InLuO3 (P63cm)
functional: PBE0
average volume per atom: 14 A^3/atom

Ge2Si2O7 (C2/c)
functional: r²SCAN
average volume per atom: 12 A^3/atom

IrIn3 (P42/mnm)
functional: r²SCAN
average volume per atom: 22 A^3/atom

COSe (R3m)
functional: HSE06+D3
average volume per atom: 26 A^3/atom

Co2RhSb3 (Pmn21)
functional: r2SCAN+rVV10
average volume per atom: 19 A^3/atom

B3As2Sb (P3m1)
functional: SCAN+rVV10
average volume per atom: 15 A^3/atom

Ru2ReN10H30Cl10 (C2/m)
functional: r2SCAN+rVV10
average volume per atom: 11 A^3/atom

SrBaSiS4 (P21/m)
functional: HSE06
average volume per atom: 26 A^3/atom

CdSn3S4 (Pm-3m)
functional: PBEsol
average volume per atom: 23 A^3/atom

Hg4SnSeTe4 (Imm2)
functional: HSE06
average volume per atom: 36 A^3/atom

Be2VMg (P4/mmm)
functional: r²SCAN
average volume per atom: 12 A^3/atom

ZnSc2Sb4 (P-4m2), -1.6% biaxial strain parallel to (001)
functional: PET-MAD-S 1.6 (machine-learned potential)
average volume per atom: 24 A^3/atom

SnBrF (Pnma)
functional: r²SCAN
average volume per atom: 27 A^3/atom

BaAg2Ge2 (I4/mmm)
functional: MACE-MPA-0 (machine-learned potential)
average volume per atom: 24 A^3/atom
lab value: volume = 22.42 Å³/atom (diffraction)

Cu2S3O12 (R-3)
functional: r²SCAN
average volume per atom: 12 A^3/atom

SbICl6 (P-1)
functional: r2SCAN+rVV10
average volume per atom: 32 A^3/atom

Al2NiS4 (C2/m)
functional: PBEsol
average volume per atom: 16 A^3/atom

ZnCd3S4 (Pmm2)
functional: HSE06
average volume per atom: 24 A^3/atom

CH2N4O (P41212)
functional: r2SCAN+rVV10
average volume per atom: 10 A^3/atom
lab value: volume = 10.51 Å³/atom (296 K, diffraction)

Pd3Si (C2/m)
functional: PBEsol
average volume per atom: 14 A^3/atom

CH3NH3SnI3 (Pm)
functional: r2SCAN+rVV10
average volume per atom: 20 A^3/atom

Pb2ZnMg3S4Se2 (P1), -1.5% biaxial strain parallel to (001)
functional: HSE06
average volume per atom: 26 A^3/atom

OsFeTlO6 (P312)
functional: r2SCAN+U
average volume per atom: 12 A^3/atom

Zr3Co3CuSnBi2 (Imm2)
functional: r2SCAN+rVV10
average volume per atom: 18 A^3/atom

CsCo2Se2 (I4/mmm)
functional: MS-PBEl
remark: doubtful: it relaxed to a cell whose proportions differ from the given one's by over 8%
average volume per atom: 24 A^3/atom

ScCoAl2 (Cmcm)
functional: r²SCAN
average volume per atom: 16 A^3/atom

Ni5Pd7 (C2/m)
functional: r²SCAN
average volume per atom: 13 A^3/atom

GaPd3Y4 (Pmm2)
functional: r²SCAN
average volume per atom: 23 A^3/atom

CuAlTe2 (I-42d), +1.5% biaxial strain in the (001) plane
functional: r²SCAN
average volume per atom: 28 A^3/atom

ZrPdCoO6 (P312)
functional: r²SCAN
average volume per atom: 11 A^3/atom

PdRb3O2 (Pnnm)
functional: r2SCAN+rVV10
average volume per atom: 24 A^3/atom

RbPBr3 (P-1)
functional: r2SCAN+rVV10
average volume per atom: 34 A^3/atom